{"compound": "MgCN₂", "space_group": "R3̄m", "method": "r2SCAN+rVV10", "net magnetization [μ_B/atom]": 0.00}
{"compound": "UPdSb2", "space_group": "P4/nmm", "method": "r2SCAN meta-GGA", "net magnetization [μ_B/atom]": 0.00}
{"compound": "Zr₂Ti₂CrN₅", "space_group": "I4/mmm", "method": "BLYP", "net magnetization [μ_B/atom]": 0.27}
{"compound": "LiTa6O6", "space_group": "P4/mmm", "method": "r2SCAN meta-GGA", "net magnetization [μ_B/atom]": 0.00}
{"compound": "Cr3Fe3GeAs2", "space_group": "P-62m", "method": "HISS", "remark": "doubtful: the run may have ended in a false, metastable or unconverged electronic or spin state", "net magnetization [μ_B/atom]": 1.85}
{"compound": "CaMn2Bi2", "space_group": "P-3m1", "method": "r2SCAN+rVV10", "net magnetization [μ_B/atom]": 0.00}
{"compound": "Co₆IrGe₄", "space_group": "P3m1", "method": "vdW-DF2", "net magnetization [μ_B/atom]": 0.36}
{"compound": "CaLa2Y6", "space_group": "P-1", "method": "r2SCAN meta-GGA", "net magnetization [μ_B/atom]": 0.00}
{"compound": "rhombohedral HoOF", "system": "(101̄1) facet, 9.7 Å slab", "method": "HSE06 hybrid DFT", "net magnetization [μ_B/atom]": 1.33}
{"compound": "Ba₃ZnO₄", "space_group": "I4̄3d", "method": "r2SCAN meta-GGA", "net magnetization [μ_B/atom]": 0.00}
{"compound": "Ti₃NiIr₂Zn₂Al", "space_group": "Amm2", "method": "r2SCAN meta-GGA", "net magnetization [μ_B/atom]": 0.02}
{"compound": "NaCu₅S₃", "space_group": "Cmcm", "method": "r2SCANh", "net magnetization [μ_B/atom]": 0.00}
{"compound": "NiPtAu₂Ag₄", "space_group": "Pc", "system": "(2+2) SL", "method": "r2SCAN meta-GGA", "net magnetization [μ_B/atom]": 0.11}
{"compound": "Rb3Pb4F12", "space_group": "Im-3", "method": "r2SCAN meta-GGA", "net magnetization [μ_B/atom]": 0.00}
{"compound": "YbNiGe", "space_group": "Pnma", "method": "r2SCAN meta-GGA", "net magnetization [μ_B/atom]": 0.00}
{"compound": "Mn₃CoSi₄", "space_group": "R3", "method": "r2SCAN meta-GGA", "net magnetization [μ_B/atom]": 0.78}
{"compound": "Mg2FeTaO6", "space_group": "R3", "method": "r2SCAN+U", "net magnetization [μ_B/atom]": 0.00}
{"compound": "La₂CuSiN₄", "space_group": "P1̄", "method": "r2SCAN meta-GGA", "net magnetization [μ_B/atom]": 0.01}
{"compound": "orthorhombic perovskite SmScO₃", "system": "(100) facet, 8.6 Å slab", "method": "HLE16", "net magnetization [μ_B/atom]": 1.00}
{"compound": "Sr2FeWO6", "space_group": "Fm-3m", "method": "AM05", "net magnetization [μ_B/atom]": 0.40}
{"compound": "TlGdSeS", "space_group": "R3m", "method": "r2SCAN+rVV10", "net magnetization [μ_B/atom]": 0.00}
{"compound": "Ca₆Y₄CoNi₁₅GaSi₃", "space_group": "P1̄", "method": "r2SCAN meta-GGA", "remark": "the magnetic order is undecided", "net magnetization [μ_B/atom]": 0.00}
{"compound": "MnCoB₂", "space_group": "Pmc2₁", "method": "DFT (PBEsol)", "net magnetization [μ_B/atom]": 0.48, "experimental value": "Co0.5Mn0.5B (alloy, Pnma): saturation moment per atom = 0.4245 μB (VSM)"}
{"compound": "Nb5Sb2Te2", "space_group": "C2/m", "method": "r2SCAN+rVV10", "net magnetization [μ_B/atom]": 0.00}
{"compound": "paramontroseite VO2", "space_group": "Pnma", "method": "HSE12s", "net magnetization [μ_B/atom]": 0.33}
{"compound": "Ca7Hg(O2)8", "space_group": "P1", "method": "r2SCAN0", "net magnetization [μ_B/atom]": 0.00}
{"compound": "Zr6Ge2B", "space_group": "P-62m", "method": "DFT (PBEsol)", "net magnetization [μ_B/atom]": 0.00}
{"compound": "dolomite-type MgCd(CO₃)₂", "space_group": "R3̄", "method": "r2SCAN+rVV10", "net magnetization [μ_B/atom]": 0.00}
{"compound": "Ba₄CaMn₂O₉", "space_group": "P321", "method": "r2SCAN+U", "net magnetization [μ_B/atom]": 0.00}
{"compound": "Ca₂Cu(AsO₄)₂·2H₂O", "space_group": "P2₁/c", "method": "r2SCAN meta-GGA", "net magnetization [μ_B/atom]": 0.05}
{"compound": "CoAuSn₄", "space_group": "P4/mmm", "method": "r2SCAN meta-GGA", "net magnetization [μ_B/atom]": 0.09}
{"compound": "Rb₂SrPuO₄", "space_group": "P2/m", "method": "r2SCAN+U", "net magnetization [μ_B/atom]": 0.00}